First-principles data

r2SCAN predicts that BaCrMnAs2 (Cccm) has a mean atomic volume of 22.9 Å^3/atom.

PBEsol gives rhombohedral ZnHgSe2 (R3m, rhombohedral) a mean atomic volume of 25.6 Å^3/atom.

MEAM (force field) predicts that α-Ca (external pressure of 6 GPa) has a mean atomic volume of 35.4 Å^3/atom. When Ca (Fm-3m) at ambient pressure is measured, the volume is 43.34 Å³/atom (diffraction).

r2SCAN gives Na2MnTeO6 (P-31c) a mean atomic volume of 11.9 Å^3/atom.

r2SCAN gives tetragonal ZnPtRhMn (P4mm, tetragonal) a mean atomic volume of 14.0 Å^3/atom.

r2SCAN predicts that hexagonal InCd2Ni3 (P6/mmm, hexagonal) has a mean atomic volume of 16.9 Å^3/atom.

r2SCAN predicts that monoclinic CoCs5Cl4F4 (Pm, monoclinic) has a mean atomic volume of 30.4 Å^3/atom.

r2SCAN gives orthorhombic ZnSrNBr (Cmcm, orthorhombic) a mean atomic volume of 25.0 Å^3/atom.

SCAN predicts that trigonal MgGeAs2 (P3m1, trigonal) has a mean atomic volume of 25.1 Å^3/atom.

r²SCAN+rVV10 predicts that CoFe2S6 (Pnnm) has a mean atomic volume of 13.6 Å^3/atom.

PET-MAD-S 1.6 (machine-learned potential) predicts that zincblende BN (external pressure of 2 GPa) has a mean atomic volume of 5.8 Å^3/atom. Experiment gives BN (F-43m) at ambient pressure a volume of 5.91 Å³/atom (diffraction).

PBE+D3 gives cubic Ca3NSb (Pm-3m, cubic) (uniaxial [001] strain of +3.6%) a mean atomic volume of 23.0 Å^3/atom. In experiments on unstrained Ca3NSb (Pm-3m), the volume is 22.87 Å³/atom (diffraction).

r²SCAN+rVV10 gives Sr2ScRuO6 (P21/c) a mean atomic volume of 12.6 Å^3/atom.

r²SCAN+rVV10 gives monoclinic BiSiF6 (C2/m, monoclinic) a mean atomic volume of 13.3 Å^3/atom.

PW91 gives cubic Ag2S (Pn-3m, cubic) a mean atomic volume of 26.8 Å^3/atom. Experiment gives Ag2S (P21/c) a volume of 17.97 Å³/atom (diffraction).

optB86b-vdW gives tetragonal CsBrF (P4/mmm, tetragonal) a mean atomic volume of 29.2 Å^3/atom.